SrPdAgGe2 in F222 | PBEsol+DMFT | electronic heat capacity coefficient γ 4.865 mJ/(mol K²)
Ti2W10AlCu3 in No. 42 | PBEsol+DMFT | electronic heat capacity coefficient γ 37.71 mJ/(mol K²)
LaCo2Ga2B in P4/mmm | r2SCAN | energy above hull 81 meV/atom | cohesive energy 4.63 eV/atom | states at Fermi level 0.39 per eV per atom | unenhanced Sommerfeld coefficient 5.46 mJ/(mol K²) | density 7.45 g/cm³
LaSi3 in No. 63 | r2SCAN | energy above hull 221 meV/atom | cohesive energy 4.79 eV/atom | states at Fermi level 0.36 per eV per atom | unenhanced Sommerfeld coefficient 3.44 mJ/(mol K²) | density 4.31 g/cm³
TlSe-type KInS2 | r2SCAN | vibrational entropy (50 K) 18.8 J/(mol K) | vibrational entropy (100 K) 52.0 J/(mol K) | vibrational entropy (200 K) 104.8 J/(mol K) | vibrational entropy (298 K) 140.8 J/(mol K) | vibrational entropy (600 K) 208.0 J/(mol K) | vibrational entropy (1000 K) 258.4 J/(mol K)
Sc3GaC in No. 221 | first-order quasi-harmonic phonons in HSE06 (with r2SCAN's k-mesh correction) | mean linear thermal expansion at 300 K by HSE06 7.7 10⁻⁶/K | mean linear thermal expansion from 300 to 1000 K by HSE06 8.6 10⁻⁶/K | mean Grüneisen parameter at 300 K by HSE06 1.25 | thermal pressure coefficient at 300 K by HSE06 2.47 MPa/K | Reuss bulk modulus at 300 K by HSE06 105.7 GPa | heat capacity at constant pressure at 300 K by HSE06 108.0 J/(mol K)
B2 TiRu in No. 221, under uniaxial strain of -1.5% in the [111] direction | PBEsol+DMFT | electronic heat capacity coefficient γ 1.318 mJ/(mol K²)
Yb8Cl17 in No. 15 | r2SCAN | energy above hull 0.0 meV/atom | cohesive energy 4.18 eV/atom | states at Fermi level 0.92 per eV per atom | unenhanced Sommerfeld coefficient 54.2 mJ/(mol K²) | density 5.39 g/cm³ | formation energy with spin-orbit coupling -2.630 eV/atom
MgMnPdPt in No. 119 | r2SCAN | energy above hull 24 meV/atom | cohesive energy 4.40 eV/atom | states at Fermi level 0.22 per eV per atom | unenhanced Sommerfeld coefficient 2.04 mJ/(mol K²) | density 10.41 g/cm³ | formation energy with spin-orbit coupling -0.704 eV/atom
ZnH2Cl2 in P42/mmc | r2SCAN+rVV10 (remark: At 298 K the displacement of H is too large for harmonic theory to hold) | vibrational entropy (50 K) 19.0 J/(mol K) | vibrational entropy (100 K) 51.5 J/(mol K) | vibrational entropy (200 K) 109.5 J/(mol K) | vibrational entropy (298 K) 150.5 J/(mol K) | vibrational entropy (600 K) 228.5 J/(mol K) | vibrational entropy (1000 K) 287.0 J/(mol K)
HgCdS2 in P3m1 | r2SCAN+rVV10 | vibrational entropy (50 K) 38.8 J/(mol K) | vibrational entropy (100 K) 73.6 J/(mol K) | vibrational entropy (200 K) 126.4 J/(mol K) | vibrational entropy (298 K) 162.4 J/(mol K) | vibrational entropy (600 K) 229.6 J/(mol K) | vibrational entropy (1000 K) 280.0 J/(mol K)
Ba2Sr3Au2 in C2/m | r2SCAN | energy above hull 15 meV/atom | cohesive energy 2.82 eV/atom | states at Fermi level 0.71 per eV per atom | unenhanced Sommerfeld coefficient 11.69 mJ/(mol K²) | density 5.20 g/cm³ | formation energy with spin-orbit coupling -0.494 eV/atom
Sc2GaSb in No. 63 | r2SCAN | energy above hull 41 meV/atom | cohesive energy 4.23 eV/atom | states at Fermi level 0.38 per eV per atom | unenhanced Sommerfeld coefficient 3.64 mJ/(mol K²) | density 5.12 g/cm³ | formation energy with spin-orbit coupling -0.868 eV/atom
TaNi2Al3 in P4/mmm | PBEsol+DMFT | electronic heat capacity coefficient γ 5.184 mJ/(mol K²)
NiPdSi2 in No. 11 | PBEsol+DMFT at 600 K with a fixed double counting | magnetic ions' share of the states at the poorer edge of the gap by DMFT, taken as 0 if there is no gap or a wide band sets it 0.00 % | electronic heat capacity coefficient by DMFT 3.32 mJ/(mol K²)
Zr2Ir in I4/mcm | r2SCAN+DMFT at 600 K with a fixed double counting, paramagnetic | paramagnet's gap by DMFT 0.0 eV | mass enhancement by DMFT 1.00 | electronic heat capacity coefficient γ by DMFT, per formula unit 7.5 mJ/(mol K²) | largest instantaneous local moment along one axis by DMFT 1.31 μB | paramagnet's largest lasting local moment along one axis by DMFT 0.00 μB [measured: band gap 0 eV (a metal, no gap), Sommerfeld coefficient 17.4 mJ/(mol K²) (by heat capacity, on a polycrystal)]
Rb2AgNiF6 in Fm-3m | PBEsol+DMFT | electronic heat capacity coefficient γ 43.90 mJ/(mol K²)
Li2BaMnV2O8 in No. 147 | r2SCAN+U | vibrational entropy (50 K) 18 J/(mol K) | vibrational entropy (100 K) 69 J/(mol K) | vibrational entropy (200 K) 181 J/(mol K) | vibrational entropy (298 K) 274 J/(mol K) | vibrational entropy (600 K) 480 J/(mol K) | vibrational entropy (1000 K) 648 J/(mol K)
Ca2Mg3Ga2 in C2/m | r2SCAN | energy above hull 33 meV/atom | cohesive energy 2.45 eV/atom | states at Fermi level 0.43 per eV per atom | unenhanced Sommerfeld coefficient 7.14 mJ/(mol K²) | density 2.82 g/cm³
TaCo4Al3 in No. 139, (1 0 0) facet, thickness t = 6.1 Å | PBEsol+DMFT | electronic heat capacity coefficient γ 17.872 mJ/(mol K²)
Sc2MgC in No. 166 | r2SCAN | energy above hull 0.0 meV/atom | cohesive energy 4.80 eV/atom | states at Fermi level 0.36 per eV per atom | unenhanced Sommerfeld coefficient 3.40 mJ/(mol K²) | density 2.72 g/cm³
V5Se4 in No. 87 | PBEsol+DMFT | electronic heat capacity coefficient γ 24.687 mJ/(mol K²)
L12 YAl3 in Pm-3m | r2SCAN, quasi-harmonic to first order, at constant pressure, with the electrons' part, if any | heat capacity at constant pressure at 300 K by r2SCAN 93.6 J/(mol K)
HfNb2WC3 in No. 160 | PBEsol+DMFT | electronic heat capacity coefficient γ 8.169 mJ/(mol K²)
NaBa4CuO4(CO3)2 in No. 121 | r2SCAN | isochoric heat capacity (50 K) 92 J/(mol K) | isochoric heat capacity (100 K) 193 J/(mol K) | isochoric heat capacity (200 K) 286 J/(mol K) | isochoric heat capacity (298 K) 333 J/(mol K) | isochoric heat capacity (600 K) 400 J/(mol K) | isochoric heat capacity (1000 K) 428 J/(mol K)
Zr4RhPd in No. 123 | r2SCAN | energy above hull 3 meV/atom | cohesive energy 5.92 eV/atom | states at Fermi level 0.76 per eV per atom | unenhanced Sommerfeld coefficient 10.74 mJ/(mol K²) | density 8.08 g/cm³
BaLa7Mn8O24 in No. 221 | r2SCAN+U | energy above hull 21 meV/atom | states at Fermi level 0.07 per eV per atom | unenhanced Sommerfeld coefficient 7.2 mJ/(mol K²) | density 6.73 g/cm³
ScMg2Ge in No. 123 | r2SCAN | energy above hull 102 meV/atom | cohesive energy 3.21 eV/atom | states at Fermi level 0.34 per eV per atom | unenhanced Sommerfeld coefficient 3.24 mJ/(mol K²) | density 3.56 g/cm³
WFe5 in No. 123 | r2SCAN | energy above hull 72 meV/atom | cohesive energy 5.14 eV/atom | states at Fermi level 0.68 per eV per atom | unenhanced Sommerfeld coefficient 9.60 mJ/(mol K²) | density 10.46 g/cm³ | formation energy with spin-orbit coupling 0.075 eV/atom
NiAs-type TiAs in P63/mmc | r2SCAN | vibrational entropy (50 K) 3.2 J/(mol K) | vibrational entropy (100 K) 15.0 J/(mol K) | vibrational entropy (200 K) 39.4 J/(mol K) | vibrational entropy (298 K) 57.0 J/(mol K) | vibrational entropy (600 K) 90.4 J/(mol K) | vibrational entropy (1000 K) 115.6 J/(mol K)
V4InC2As in No. 187 | PBEsol+DMFT | electronic heat capacity coefficient γ 14.896 mJ/(mol K²)
FeIr3 in No. 221, under uniaxial strain of +0.8% in the [001] direction | PBEsol+DMFT | electronic heat capacity coefficient γ 14.844 mJ/(mol K²)